First-principles data

Zn₇MoLi₂ in Cmmm by a learned potential, quasi-harmonic to first order, at constant pressure, on a structure that the potential relaxed and DFT didn't → constant-pressure heat capacity at 300 K from a machine-learning potential 237 J/(mol K)
Pd₃NiSc₄Sb₄ in P4̄3m by PET-OMAD-S (machine-learned potential) → mean coefficient of linear thermal expansion at T = 300 K 10.29 10⁻⁶/K, heat-capacity-weighted average of the mode Grüneisen parameters at 300 K 1.648, Cp at 300 K 287.4 J/(mol K), standard entropy at 298.15 K 403.1 J/(mol K)
Ca6AsP2I3 in C2/m by PET-OMAD-S (machine-learned potential) → mean coefficient of linear thermal expansion at T = 300 K 22.84 10⁻⁶/K, heat-capacity-weighted average of the mode Grüneisen parameters at 300 K 1.611, Cp at 300 K 294.5 J/(mol K), standard entropy at 298.15 K 458.2 J/(mol K)
SnPbTe₂ in R3̄m by DFT-PBEsol → softest optical mode frequency at q = 0 (negative if unstable) 36.05 cm⁻¹, mean coefficient of linear thermal expansion at T = 300 K 18.62 10⁻⁶/K, CTE perpendicular to c at 300 K 19.77 10⁻⁶/K, linear thermal expansion coefficient parallel to the c axis at 300 K 16.31 10⁻⁶/K, heat-capacity-weighted average of the mode Grüneisen parameters at 300 K 2.024, Cp at 300 K 101.96 J/(mol K)
Cd₂BaP₂ in P3̄m1, temperature: 300 by self-consistent phonons (a learned potential corrected by r²SCAN, on DFT's structure as the potential relaxed it when warm) → vibrational entropy at 300 K from SCPH with an r2SCAN-corrected machine-learning potential 190.5 J/(mol K), minimum T with no imaginary phonon modes (SCPH + r²SCAN-corrected MLIP) 0.0 K
SnNaP in P6₃mc by DFT-PBEsol → standard entropy at 298.15 K 110.49 J/(mol K)
tetragonal chromium monoboride (CrB) in I4₁/amd by DFT-PBEsol → softest optical mode frequency at q = 0 (negative if unstable) 198.1 cm⁻¹, mean coefficient of linear thermal expansion at T = 300 K 5.463 10⁻⁶/K, heat-capacity-weighted average of the mode Grüneisen parameters at 300 K 1.520, Cp at 300 K 34.26 J/(mol K), standard entropy at 298.15 K 26.30 J/(mol K) [experimental value: CrB (Cmcm): heat capacity = 8.561 cal/(mol K) (298 K), standard entropy = 24.1 J/(mol K) (298 K); CrB (CrB type, Cmcm): linear thermal expansion coefficient = 12.3 10⁻⁶/K]
thoria (ThO₂) in Fm3̄m, temperature: 300 by PET-OMat, anharmonic (SCPH), at 300 K, on a structure that the potential relaxed and DFT didn't → volume at 300 K from SCPH with a machine-learned potential 14.94 A^3/atom, MLP-based SCPH phonon entropy Sph at 300 K 68.1 J/(mol K) [experimental value: volume = 14.57 Å³/atom (diffraction), standard entropy = 65.22 J/(mol K) (298 K)]
PbFBr in P4/nmm by DFT-PBEsol → softest optical mode frequency at q = 0 (negative if unstable) 41.92 cm⁻¹, mean coefficient of linear thermal expansion at T = 300 K 30.14 10⁻⁶/K, heat-capacity-weighted average of the mode Grüneisen parameters at 300 K 2.175, Cp at 300 K 76.47 J/(mol K), standard entropy at 298.15 K 130.26 J/(mol K)
Ti5AlSb2 in I4/mcm, double counting: fixed, kelvin: 600 by PBEsol+DMFT at 600 K with a fixed double counting → magnetic-ion share of the DMFT DOS at the gap edge where that share is smaller (0 if gapless or if a wide band sets the gap) 0.0 %, electronic heat capacity coefficient by DMFT 17.6 mJ/(mol K²)
Al₈Os₃Ru in Immm by DFT-PBEsol → mean coefficient of linear thermal expansion at T = 300 K 7.394 10⁻⁶/K, heat-capacity-weighted average of the mode Grüneisen parameters at 300 K 1.686, Cp at 300 K 260.3 J/(mol K), standard entropy at 298.15 K 272.8 J/(mol K)
B1 lithium hydride (LiH), at a pressure of 20 GPa by PET-OMAD-S (machine-learned potential) → mean coefficient of linear thermal expansion at T = 300 K -2.806 10⁻⁶/K, heat-capacity-weighted average of the mode Grüneisen parameters at 300 K -0.428, Cp at 300 K 18.888 J/(mol K), standard entropy at 298.15 K 9.986 J/(mol K) [experimental value: LiH (Fm-3m) at ambient pressure: linear thermal expansion coefficient = 35.22 10⁻⁶/K (298 K), heat capacity = 27.87 J/(mol K) (298 K), standard entropy = 20.01 J/(mol K) (298 K)]
B2 RuGa in Pm3̄m by DFT-PBEsol → mean coefficient of linear thermal expansion at T = 300 K 10.42 10⁻⁶/K, heat-capacity-weighted average of the mode Grüneisen parameters at 300 K 2.384, Cp at 300 K 49.24 J/(mol K), standard entropy at 298.15 K 65.94 J/(mol K)
beryllium (Be) in P6₃/mmc, at a pressure of 1.5 GPa by DFT-PBEsol → standard entropy at 298.15 K 8.554 J/(mol K) [experimental value: Be (hcp, P63/mmc) at ambient pressure: standard entropy = 9.5 J/(mol K) (298 K)]
chalcopyrite Ga₀.₅Al₀.₅As in I4̄2d by DFT-PBEsol → softest optical mode frequency at q = 0 (negative if unstable) 80.81 cm⁻¹, mean coefficient of linear thermal expansion at T = 300 K 4.521 10⁻⁶/K, heat-capacity-weighted average of the mode Grüneisen parameters at 300 K 0.582, Cp at 300 K 45.44 J/(mol K), standard entropy at 298.15 K 61.20 J/(mol K)
BeCO3 in Ama2 by r²SCAN, harmonic → ratio of upper to lower edge energy of the lowest-energy phonon gap with the r2SCAN meta-GGA (taken as 1 if gapless) 1.03, zero-point energy EZP from r2SCAN phonons 128.4 meV atom⁻¹, r²SCAN-calculated S_vib at 298 K 57.0 J/(mol K)
HfSi₃₁ in I4̄3m by r²SCAN, harmonic → ratio of upper to lower edge energy of the lowest-energy phonon gap with the r2SCAN meta-GGA (taken as 1 if gapless) 1, zero-point energy EZP from r2SCAN phonons 59.7 meV atom⁻¹, r²SCAN-calculated S_vib at 298 K 646 J/(mol K)
zinc germanium arsenide (ZnGeAs₂) in I4̄2d by a learned potential, quasi-harmonic to first order, at constant pressure, on a structure that the potential relaxed and DFT didn't → constant-pressure heat capacity at 300 K from a machine-learning potential 93.2 J/(mol K)
MoP in P-6m2, at 6 GPa by PET-OMAD-S (machine-learned potential) → softest optical mode frequency at q = 0 (negative if unstable) 415.7 cm⁻¹, mean coefficient of linear thermal expansion at T = 300 K 5.760 10⁻⁶/K, CTE perpendicular to c at 300 K 7.570 10⁻⁶/K, linear thermal expansion coefficient parallel to the c axis at 300 K 2.140 10⁻⁶/K, heat-capacity-weighted average of the mode Grüneisen parameters at 300 K 1.642, Cp at 300 K 42.00 J/(mol K)
Cr₂Li₇O₆F₃ in C2/m by harmonic phonons (r²SCAN+U, with PBEsol+U's Born charges) → average phonon frequency (r2SCAN+U) 379 cm⁻¹, maximum phonon frequency (r2SCAN+U) 747 cm⁻¹, r2SCAN+U ZPE 70.5 meV atom⁻¹, CV at 298 K (harmonic, r²SCAN+U) 338 J/(mol K)
ZnBeS₂ in P3m1 by PET-OMAD-S (machine-learned potential) → standard entropy at 298.15 K 89.52 J/(mol K)
EuTe2 in P4/nmm by r²SCAN+rVV10, quasi-harmonic to first order, at constant pressure, with the electrons' part, if any → constant-pressure heat capacity Cp at 300 K computed with the r2SCAN functional 78.9 J/(mol K)
Tl₉Tb in Cmmm by PBEsol, harmonic, at constant volume → harmonic Cv(298 K) from PBEsol 248 J/(mol K)
Ru₂TbP₂ in I4/mmm by PBEsol, quasi-harmonic to first order, at constant pressure, with the electrons' part, if any → heat capacity at constant pressure at 300 K by PBEsol 114.0 J/(mol K)